DFT results

At the r²SCAN level, Ni shows an atomic volume of 11 Å³ per atom. Experiment gives it a volume of 10.94 Å³/atom (diffraction). At the r²SCAN level, hexagonal Hf4AlGeN2 (space group P-6m2) shows an atomic volume of 15 Å³ per atom.